[PBEsol+D3(BJ)] LaPdSb2 (P4/nmm): mean atomic volume = 24 A^3/atom
[r2SCAN] Sc4Hf2Si6O19N2 (C2/m): mean atomic volume = 12 A^3/atom
[r2SCAN] ScAgSeTe (R-3m), at 0.5 GPa: mean atomic volume = 25 A^3/atom
[AM05] AlN (F-43m): mean atomic volume = 10 A^3/atom [expt.: AlN (P63mc): volume 10.43 Å³/atom (diffraction)]
[r2SCAN+rVV10] SbAt3Br2Cl6 (P-1): mean atomic volume = 34 A^3/atom
[GFN1-xTB (tight binding)] Pt7Pd (Fm-3m), external pressure of 3 GPa: mean atomic volume = 17 A^3/atom
[r2SCAN] Na2Au5Sn3 (P-4m2): mean atomic volume = 23 A^3/atom
[HSEsol] Sn2Te5 (C2/m): mean atomic volume = 31 A^3/atom
[r2SCAN] ordered In0.875Ga0.125As0.5Sb0.5 (Pm): mean atomic volume = 31 A^3/atom
[r2SCAN] SrMg4Ge3 (P4/mmm): mean atomic volume = 23 A^3/atom
[HSE06] Li2Ba2AsBi (P-6m2): mean atomic volume = 30 A^3/atom
[r2SCAN] ordered Sn0.25Si0.25Ge0.5C (I2_12_12_1): mean atomic volume = 12 A^3/atom
[PET-OMat-S+D3(BJ) (machine-learned potential)] PbCdF4 (P4/mmm), external pressure of 20 GPa: mean atomic volume = 13 A^3/atom
[r2SCAN] MgHf3Ir4 (R-3m): mean atomic volume = 17 A^3/atom
[SCAN] Tl2CdSnSe4 (I-42m): mean atomic volume = 29 A^3/atom
[PBEsol] K2Fe2AlGaH12 (C2), +3% biaxial strain in the (001) plane: mean atomic volume = 11 A^3/atom
[r2SCAN] RbNiNp2S4 (Cmcm): mean atomic volume = 24 A^3/atom
[PBEsol] HfCuPb (P6_3/mmc): mean atomic volume = 19 A^3/atom
[HSE06] Sc2RuLi (Fm-3m): mean atomic volume = 17 A^3/atom
[r2SCAN] Nb5PdPt4 (P4/mmm): mean atomic volume = 16 A^3/atom
[HSE06] V6NiBi2 (P-62m): mean atomic volume = 16 A^3/atom
[LDA] ordered In0.25Ga0.75P0.25Sb0.5As0.25 (Pmm2): mean atomic volume = 26 A^3/atom
[r2SCAN+U] BaCuO2 (C2/m): mean atomic volume = 22 A^3/atom
[r2SCAN+rVV10] C11H23Cl2NSi2Ti (P-1): mean atomic volume = 10 A^3/atom